DFT results

r2SCAN predicts that triclinic O13P4Pb3 [P-1, triclinic] has a root-mean-square displacement of Pb along one axis at 298 K of 0.111 Å, a root-mean-square displacement of P along one axis at 298 K of 0.091 Å and a root-mean-square displacement of O along one axis at 298 K of 0.120 Å.

r2SCAN+rVV10 gives monoclinic Ba2Cl7Sc [P2_1/c, monoclinic] a DOS effective mass md* of the conduction band of 7.5 mₑ, a conduction-band effective DOS at 300 K of 5.2e+20 per cm³, an E_CB2 − E_CB1 of 0.00 eV, an effective mass (holes) of 5.4 mₑ, a density of states effective mass of holes of 4.0 mₑ and a valence band effective density of states Nv at 300 K of 2e+20 per cm³.

r2SCAN gives cubic CuMnPt6 [Fm-3m, cubic] a spectral position of the reflectivity minimum of 600 nm and a dip reflectivity R_dip of 64 %.

HSE06 predicts that orthorhombic CMo2N2Nb2 [Imm2, orthorhombic] has a density of states N(E) averaged over approximately EF ± 0.2 eV of 0.336 states/eV per atom.

r2SCAN predicts that FeSi3 [P21/m] has a stiffness coefficient c11 of 366 GPa, a stiffness coefficient c12 of 94.8 GPa, a stiffness coefficient c13 of 68.4 GPa, a stiffness coefficient c22 of 312 GPa, a stiffness coefficient c23 of 60.0 GPa and a stiffness coefficient c33 of 285 GPa.

r2SCAN predicts that rhombohedral Ca3Ir2Zn [R-3c, rhombohedral] has an absorption cross section per unit volume of a small sphere in water from 400 to 700 nm of 18 μm²/μm³ and an absorption cross section per unit volume of a small sphere in water from 700 to 1350 nm of 5.7 μm²/μm³.

In the lab, LiNbO3 (R3c) shows a shear modulus of 66.2 GPa (trigonal, single crystal, 293 K, Hill average of single-crystal constants, adiabatic, resonance), a Young's modulus of 170 GPa, a Poisson's ratio of 0.25, a C11 of 203 GPa (trigonal, 298 K), a C12 of 53 GPa (single crystal) and a C13 of 75 GPa (single crystal). r2SCANh predicts that ferroelectric lithium niobate [R3c, rhombohedral] has a polycrystalline shear modulus G of 69.2 GPa, an E_iso of 174 GPa, an isotropic Poisson ratio ν of 0.257, an elastic modulus C11 of 212 GPa, an elastic modulus C12 of 63.0 GPa and an elastic modulus C13 of 70.4 GPa.

r2SCAN predicts that 99Ru Mössbauer spectroscopy of monoclinic InLaRu [C2/m, monoclinic] has a Ru isomer shift δ (vs. Ru metal) of -0.02 mm/s, a quadrupole coupling eQV_zz at the Ru site of 0.84 mm/s, a main component Vzz of the EFG tensor at Ru of 10.8 ×10²¹ V/m² and an EFG asymmetry (Ru) of 0.18.

HSE06 predicts that monoclinic C4H10Cl2CuN2O4 [C2/c, monoclinic] has a calculated band-gap energy of 3.78 eV.

r2SCAN+rVV10 predicts that melt-quenched amorphous Hf0.89Ba0.11O1.89 (remark: a learned potential made the glass) has a cv (harmonic, 500 K) of 0.317 kJ/(kg K) and a cv (harmonic, 600 K) of 0.327 kJ/(kg K).

PBEsol gives the (10-16) surface of Ti3C [P-3m1] a work function φ of 3.54 eV.

r2SCAN predicts that breyite (calcium metasilicate) has a temperature derivative of the valence band maximum energy at 300 K without thermal expansion of 0.75 meV/K, a VBM ZPR (fixed lattice) of 508 meV and a phonon-induced shift of the valence band top at T = 300 K in a fixed cell of 637 meV.

As measured, SmFeO3 (Pnma) has a saturation moment per atom of 0.0082 μB (orthoferrite, in a saturating field, weak ferromagnetic moment of canted antiferromagnet). optB88-vdW predicts that orthoferrite SmFeO3 [Pnma] (remark: in its own antiferromagnetic order; 4f moments left out) has a magnetization M of 0.00 μB/atom.

r2SCAN predicts that TmRhB4 [Pbam] has a worst-axis ρ0λ of 32.7 ×10⁻¹⁶ Ω m².

As measured, SnO2 (P42/mnm) has a volume of 11.91 Å³/atom (diffraction). PET-OMat-S+D3(BJ) (machine-learned potential) gives trigonal tin dioxide (SnO2) [P3_221, trigonal] a volume of 16.3 Å³/atom.

r2SCAN gives tetragonal As2BaNiV(100) [I-4m2, tetragonal] (4.0 Å thick layer) a magnetization M of 0.20 μB/atom.

r2SCAN gives the Ge(Zr)–Sr(Zr) pair in monoclinic zirconia (remark: the host may rearrange around Ge_Zr–Sr_Zr(0)) a trap level Et − Ev (0/-2) of 0.80 eV.

HSE06 predicts that HfZrCoNi [Amm2] (-2% biaxial strain in the (001) plane) has a density of states N(E) averaged over approximately EF ± 0.2 eV of 0.575 states/eV per atom, a ⟨vF⟩ of 3.704 10⁵ m/s, an energy difference ΔE with respect to the unstrained lattice of 9.711 meV atom⁻¹ and a mean biaxial stress (tension positive) of -5.054 GPa.

r2SCAN gives monoclinic Mg2O7Te2 [Cm, monoclinic] an effective mass of holes in the a direction of 0.91 mₑ, a hole effective mass along the b axis of 5.1 mₑ and a mh* (⊥ ab plane) of 11 mₑ.

r2SCAN+rVV10 predicts that orthorhombic Hg3K2S8Sn2 [Aea2, orthorhombic] has an energy offset between the first and second valence bands of 0.00 eV.

PET-OMAD-S (machine-learned potential) predicts that tetragonal Ca4GeSe5 [I4, tetragonal] has a modulus of rigidity (Hill average) of 30.87 GPa, a VRH Young's modulus of 76.14 GPa, an elastic modulus C11 of 107.1 GPa, an elastic modulus C12 of 24.57 GPa, an elastic modulus C13 of 14.21 GPa and an elastic modulus C33 of 108.7 GPa.

PBEsol predicts that Fe2Pd [P-3m1] has a volume of 12.7 Å³/atom.

r2SCAN predicts that Mo2CrIr5 [Amm2] has a magnetization M of 0.00 μB/atom.

HSE06 predicts that Mg on Lu's site in Lu3B5O12 [Pmna] (site 8i at 0.14 0.0 0.31) (remark: further charges may be stable) has a trap level Et − Ev (0/-1) of 0.64 eV and a trap depth Ec − Et (0/-1) of 6.53 eV.

r2SCAN gives tetragonal CNi2Rh4Sc2 [I4/mmm, tetragonal] a dNN(Ni–C) of 1.91 Å, a dNN(Rh–C) of 2.03 Å and a dNN(Sc–Rh) of 2.73 Å.

HSE06 predicts that N on O's site in amorphous ZnSnO3 (mean over sites) (remark: this method failed its lab check; a learned potential made the glass) has a trap level Et − Ev (+1/0) of 1.60 eV, a trap depth Ec − Et (+1/0) of 0.91 eV, a trap level Et − Ev (0/-1) of 1.76 eV, a trap depth Ec − Et (0/-1) of 0.74 eV, a trap level Et − Ev (+1/-1) of 1.68 eV and a trap depth Ec − Et (+1/-1) of 0.82 eV.

mBEEF gives rhombohedral AsCdSe3 [R-3, rhombohedral] (remark: doubtful: it includes the strain energy of another functional's geometry) an enthalpy of formation of -0.24 eV atom⁻¹.

r2SCAN+rVV10 predicts that orthorhombic Br5Na2Pt [Cmcm, orthorhombic] has an interband imaginary permittivity ε″ at 0.5 eV of 0.00, an interband imaginary permittivity ε″ at 0.75 eV of 0.00, an interband imaginary permittivity ε″ at 1 eV of 0.06, an interband imaginary permittivity ε″ at 1.25 eV of 0.29, an interband imaginary permittivity ε″ at 1.5 eV of 0.45 and an interband imaginary permittivity ε″ at 2 eV of 0.47.

r2SCAN+D3(BJ) gives Cl substituting for S in LuSBr [Pmmn] (1 in 8) a substitutional energy of 1.21 eV.

r2SCAN+rVV10 predicts that alpha-CoI2 [P-3m1] has a magnetization M of 0.00 μB/atom.

r2SCAN gives orthorhombic AlAuHo [Pnma, orthorhombic] an energy below which phonons contribute half of the electrical resistivity at 77 K of 9.7 meV.

HSE06 with spin–orbit coupling gives conduction electrons in bertrandite (Be4H2O9Si2) a maximum power factor per unit relaxation time (PF/τ) at 300 K of 3.0 ×10¹⁰ W/(m K² s), a maximum power factor per unit relaxation time (PF/τ) at 600 K of 8.3 ×10¹⁰ W/(m K² s) and a maximum power factor per unit relaxation time (PF/τ) at 900 K of 15 ×10¹⁰ W/(m K² s).